[r2SCANh] LiLa2AgO4 in P4/mmm, no. 123: V/N = 14.9 Å³/atom
[r2SCAN meta-GGA] ZnAlON in Pmc21: V/N = 11.0 Å³/atom
[HSE06 hybrid DFT] orthorhombic lanthanum indium oxide in Pnma, no. 62: V/N = 14.0 Å³/atom [observed: volume 13.97 Å³/atom (295 K, diffraction)]
[r2SCAN meta-GGA] PtS-type platinous oxide: V/N = 12.9 Å³/atom [observed: volume 12.34 Å³/atom (diffraction)]
[r2SCAN+rVV10] CdMoPoO6 in P-421m, no. 113: V/N = 13.9 Å³/atom
[mBEEF] HfZrInN in P-3m1, no. 164: V/N = 16.8 Å³/atom
[r2SCAN meta-GGA] RbFeHfS3 in P-1, no. 2: V/N = 23.4 Å³/atom
[r2SCAN meta-GGA] TiPd2Pt5 in Pbam, no. 55: V/N = 15.1 Å³/atom
[r2SCAN meta-GGA] La2AgZn in P4/mmm, no. 123: V/N = 27.1 Å³/atom
[PET-OMat-S (machine-learned potential)] Mn2Pd3Ag5Au in Cm, no. 8: V/N = 16.5 Å³/atom
[HSE06 hybrid DFT] Pr2C2Te in C2/c, no. 15: V/N = 22.9 Å³/atom
[r2SCAN meta-GGA] MoRh2Cu in P21/m, no. 11: V/N = 13.6 Å³/atom